Simulation summary

Q: What does PBEsol give for hexagonal PdMgCa (P-62m)?
A: The room-temperature resistivity is 8.8 uOhm cm.

Q: What does PBEsol give for NiAs-type CuSn (P6$_3$/mmc) (-1% [0001] uniaxial strain)?
A: The room-temperature resistivity is 5.4 uOhm cm.

When unstrained Al (Fm-3m) is measured, the resistivity is 2.7 μΩ cm.
Q: What does PBEsol give for fcc Al (-0.5% [110] uniaxial strain)?
A: The room-temperature resistivity is 2.3 uOhm cm.

Q: What does PBEsol give for hexagonal Zn$_5$Sr (P6/mmm)?
A: The room-temperature resistivity is 14.1 uOhm cm.

Experiment gives Pt2Si (I4/mmm) a resistivity of 35.2 μΩ cm (film, 295 K, four-point probe).
Q: What does PBEsol give for α-Pt$_2$Si (under +3.38% shear between [100] and [001]) (remark: doubtful: the differences between the cells may be largely numerical noise or rounding)?
A: The room-temperature resistivity is 4.2 uOhm cm.

Experimentally, HfC (Fm-3m) has a resistivity of 44 μΩ cm (cubic).
Task: estimate the r²SCAN result for rock-salt HfC.
Answer: room-temperature resistivity 13.1 uOhm cm

Q: What does r²SCAN give for NiAs-type ScTe?
A: The room-temperature resistivity is 44.5 uOhm cm.

Task: estimate the r²SCAN result for tetragonal AgBa$_2$O$_2$I$_2$ (I4/mmm).
Answer: room-temperature resistivity 128.6 uOhm cm

Task: estimate the PBEsol result for tetragonal ZrGeSb (P4/nmm) (in the unit cell of TiGeSb).
Answer: room-temperature resistivity 13.1 uOhm cm

Q: What does PBEsol give for L12 Al$_3$Sc?
A: The room-temperature resistivity is 6.3 uOhm cm.

Q: What does PBEsol give for hexagonal In$_2$CuNi$_3$ (P-6m2) (in the unit cell of Ni$_3$AgIn$_2$)?
A: The room-temperature resistivity is 14.9 uOhm cm.

When unstrained Na (Im-3m) is measured, the resistivity is 4.88 μΩ cm (298 K).
Q: What does PBEsol give for Na (Im-3m) (+2.25% shear strain between [110] and [001])?
A: The room-temperature resistivity is 3.6 uOhm cm.

Q: What does PBEsol give for trigonal Al$_2$Mo$_3$TiC$_2$ (P3m1)?
A: The room-temperature resistivity is 19.5 uOhm cm.

In the lab, OsO2 (P42/mnm) shows a resistivity of 60 μΩ cm (single crystal, 300 K, approximate value).
Task: estimate the PBEsol result for rutile OsO$_2$.
Answer: room-temperature resistivity 30.7 uOhm cm

Task: estimate the PBEsol result for orthorhombic PtMo (Pmma) (+0.75% biaxial strain parallel to (010)).
Answer: room-temperature resistivity 21.0 uOhm cm

Experiment gives Re (P63/mmc) a resistivity of 19.3 μΩ cm (hcp, 293 K).
Q: What does PBEsol give for hcp Re (P63/mmc)?
A: The room-temperature resistivity is 12.5 uOhm cm.

Q: What does PBEsol give for hexagonal MoTiC$_2$ (P6$_3$/mmc)?
A: The room-temperature resistivity is 30.2 uOhm cm.

As measured, Al3Ti (I4/mmm) has a resistivity of 20 μΩ cm (film, approximate value).
Task: estimate the PBEsol result for D022 Al$_3$Ti.
Answer: room-temperature resistivity 9.9 uOhm cm

Q: What does PBEsol give for Ti2SnC MAX phase (P63/mmc)?
A: The room-temperature resistivity is 13.4 uOhm cm.

Task: estimate the r²SCAN result for tetragonal Pd$_2$RhMg$_2$Na (P4/mmm).
Answer: room-temperature resistivity 3.8 uOhm cm

When Ti (P63/mmc) is measured, the resistivity is 41.7 μΩ cm (hexagonal).
Q: What does PBEsol give for hcp Ti?
A: The room-temperature resistivity is 50.8 uOhm cm.

When Ag (Fm-3m) is measured, the resistivity is 1.6 μΩ cm (300 K).
Task: estimate the r²SCAN result for 3C-Ag.
Answer: room-temperature resistivity 1.8 uOhm cm

Task: estimate the PBEsol result for tetragonal AgZr$_2$ (I4/mmm).
Answer: room-temperature resistivity 27.0 uOhm cm

Task: estimate the r²SCAN result for Zr3Be3Si2B (P-62m).
Answer: room-temperature resistivity 13.1 uOhm cm

Task: estimate the PBEsol result for tetragonal NbTaTiC$_3$ (I4mm).
Answer: room-temperature resistivity 16.0 uOhm cm

Q: What does r²SCAN give for tetragonal Al$_2$RhRu (P4/mmm)?
A: The room-temperature resistivity is 3.5 uOhm cm.

Task: estimate the r²SCAN result for cubic AlMoWNi (F-43m) (remark: doubtful: a missing or small moment may come from starting with too little spin, or none).
Answer: room-temperature resistivity 25.7 uOhm cm

Task: estimate the r²SCAN result for rhombohedral MoWC (R3m).
Answer: room-temperature resistivity 13.4 uOhm cm

Q: What does r²SCAN give for B2 YMg (Pm-3m) (+2.4% [110] uniaxial strain, lateral dimensions fixed)?
A: The room-temperature resistivity is 31.3 uOhm cm.

Task: estimate the PBEsol result for B2 RuZr (-1.5% biaxial strain parallel to (001)).
Answer: room-temperature resistivity 6.2 uOhm cm

When TaB (Cmcm) is measured, the resistivity is 100 μΩ cm (293 K).
Q: What does r²SCAN give for TaB (Cmcm)?
A: The room-temperature resistivity is 9.1 uOhm cm.

In experiments on unstrained Be (P63/mmc), the resistivity is 4 μΩ cm (298 K, conductivity).
Q: What does r²SCAN give for Be (P63/mmc) (+2.4% uniaxial strain along [0001], other dimensions held) (remark: doubtful)?
A: The room-temperature resistivity is 3.5 uOhm cm.